First-principles data

| Crystal | Symmetry | Theory | Remark | Result | expt. |
|---|---|---|---|---|---|
| Au3In2 with 6 of 12 Au atoms replaced by Pd and 4 of 8 In atoms by Sb | - | DFT (r2SCAN) | - | volume change on forming from the elements -4.54 %; heat of formation -0.309 eV/atom; energy above competing phases 0.038 eV/atom | - |
| Ti2GeAsTe2 | P-4m2 | PBEsol+DMFT | - | electronic heat capacity coefficient γ 6.588 mJ/(mol K²) | - |
| ScBe5 | P6/mmm | DFT (r2SCAN) | - | energy above hull 0.0 meV/atom; cohesive energy 4.05 eV/atom; states at Fermi level 0.24 per eV per atom; unenhanced Sommerfeld coefficient 3.36 mJ/(mol K²); density 2.39 g/cm³ | density = 2.381 g/cm³ (X-ray density) |
| amorphous Ga55In23Zn22 oxide | - | r²SCAN+rVV10 | a learned potential made the glass | vibrational entropy at 300 K 2.51 k_B per atom; zero-point energy 65.9 meV/atom | - |
| HfVW2O10 | Cm | PBEsol+DMFT | - | electronic heat capacity coefficient γ 56.50 mJ/(mol K²) | - |
| Hg2Ga2Br7 | Cm | r²SCAN+rVV10 | - | energy above hull 87 meV/atom; cohesive energy 2.31 eV/atom; states at Fermi level 0.31 per eV per atom; unenhanced Sommerfeld coefficient 8.0 mJ/(mol K²); density 5.21 g/cm³; formation energy with spin-orbit coupling -0.668 eV/atom | - |
| alpha-AgGaO2 | - | first-order quasi-harmonic phonons in HSE06 (with r²SCAN's k-mesh correction) | - | Reuss bulk modulus at 300 K by HSE06 145.3 GPa; mean linear thermal expansion from 300 to 1000 K by HSE06 9.7 10⁻⁶/K; mean linear thermal expansion at 300 K by HSE06 8.2 10⁻⁶/K; mean Grüneisen parameter at 300 K by HSE06 1.34; heat capacity at constant pressure at 300 K by HSE06 80.4 J/(mol K); thermal pressure coefficient at 300 K by HSE06 3.65 MPa/K | bulk modulus = 169 GPa (3-layer polytype, powder, synchrotron XRD to 9.7 GPa) |
| Ta6NbRu2 | C2/m | DFT (r2SCAN) | - | energy above hull 43 meV/atom; cohesive energy 7.66 eV/atom; states at Fermi level 0.60 per eV per atom; unenhanced Sommerfeld coefficient 12.69 mJ/(mol K²); density 15.07 g/cm³; formation energy with spin-orbit coupling -0.252 eV/atom | - |
| Sc5IrAu2 | Pbam | DFT (r2SCAN) | - | energy above hull 19 meV/atom; cohesive energy 5.06 eV/atom; states at Fermi level 0.76 per eV per atom; unenhanced Sommerfeld coefficient 14.24 mJ/(mol K²); density 8.32 g/cm³; formation energy with spin-orbit coupling -0.819 eV/atom | - |
| Ta2Ni2Au | P4/mbm | DFT (r2SCAN) | - | energy above hull 58 meV/atom; cohesive energy 5.93 eV/atom; states at Fermi level 0.84 per eV per atom; unenhanced Sommerfeld coefficient 9.90 mJ/(mol K²); density 15.31 g/cm³; formation energy with spin-orbit coupling -0.221 eV/atom | - |
| Pd8Au2Sn | C2/m | DFT (r2SCAN) | - | energy above hull 0.0 meV/atom; cohesive energy 4.15 eV/atom; states at Fermi level 0.63 per eV per atom; unenhanced Sommerfeld coefficient 16.4 mJ/(mol K²); density 13.08 g/cm³; formation energy with spin-orbit coupling -0.248 eV/atom | - |
| Hf2Pd3Zn2 | C2/m | DFT (r2SCAN) | - | energy above hull 69 meV/atom; cohesive energy 4.58 eV/atom; states at Fermi level 0.41 per eV per atom; unenhanced Sommerfeld coefficient 6.72 mJ/(mol K²); density 11.42 g/cm³; formation energy with spin-orbit coupling -0.582 eV/atom | - |
| VFeRh4Zn2 | P4/mmm | DFT (r2SCAN) | - | energy above hull 0.0 meV/atom; cohesive energy 4.72 eV/atom; states at Fermi level 0.21 per eV per atom; unenhanced Sommerfeld coefficient 4.00 mJ/(mol K²); density 10.13 g/cm³ | - |
| Ba4Ir3TaO12 | R-3m | DFT (r2SCAN) | - | isochoric heat capacity (50 K) 94 J/(mol K); isochoric heat capacity (100 K) 202 J/(mol K); isochoric heat capacity (200 K) 332 J/(mol K); isochoric heat capacity (298 K) 400 J/(mol K); isochoric heat capacity (600 K) 468 J/(mol K); isochoric heat capacity (1000 K) 488 J/(mol K) | - |
| ZrNb2N | P4/nmm | PBEsol+DMFT | - | electronic heat capacity coefficient γ 5.624 mJ/(mol K²) | - |
| Ru2NiAl2 | I4mm | PBEsol+DMFT | - | electronic heat capacity coefficient γ 13.815 mJ/(mol K²) | - |
| CsCr3Te5 | C2/m | r²SCAN+rVV10 | - | energy above hull 0.0 meV/atom; cohesive energy 3.37 eV/atom; states at Fermi level 0.18 per eV per atom; unenhanced Sommerfeld coefficient 3.78 mJ/(mol K²); density 5.96 g/cm³; formation energy with spin-orbit coupling -0.641 eV/atom | - |
| hexagonal close-packed Zn | - | DFT (r2SCAN) | - | energy above hull 0.0 meV/atom; cohesive energy 1.47 eV/atom; states at Fermi level 0.18 per eV per atom; unenhanced Sommerfeld coefficient 0.43 mJ/(mol K²); density 7.57 g/cm³ | cohesive energy = 1.35 eV per atom (hcp), Sommerfeld coefficient = 0.628 mJ/(mol K²) (low-temperature heat capacity), density = 7.14 g/cm³ (hcp, 293 K) |
| Al3AsSb2 | P3m1 | DFT-PBEsol | - | entropy at 298.15 K 190.68 J/(mol K) | - |
| NdCoSi3 | I4mm | PBEsol+DMFT | - | electronic heat capacity coefficient γ 4.380 mJ/(mol K²) | - |
| BaCoRhGe2 | I-4m2 | PBEsol+DMFT | - | electronic heat capacity coefficient γ 4.205 mJ/(mol K²) | - |
| Zr2AgZn16 | R3m | DFT (r2SCAN) | - | energy above hull 4 meV/atom; cohesive energy 2.18 eV/atom; states at Fermi level 0.22 per eV per atom; unenhanced Sommerfeld coefficient 9.7 mJ/(mol K²); density 7.87 g/cm³ | - |
| MgIr2Si | Cmcm | DFT (r2SCAN) | - | energy above hull 61 meV/atom; cohesive energy 5.75 eV/atom; states at Fermi level 0.62 per eV per atom; unenhanced Sommerfeld coefficient 5.88 mJ/(mol K²); density 12.72 g/cm³; formation energy with spin-orbit coupling -0.574 eV/atom | - |
| Hf3ZrCN3 | Pm-3m | DFT-PBEsol | - | lowest optical phonon at the zone centre (negative if imaginary) 153.3 cm⁻¹; mean linear thermal expansion coefficient at 300 K 5.826 10⁻⁶/K; mean Grüneisen parameter at 300 K 1.757; heat capacity at constant pressure at 300 K 157.28 J/(mol K); entropy at 298.15 K 161.20 J/(mol K) | - |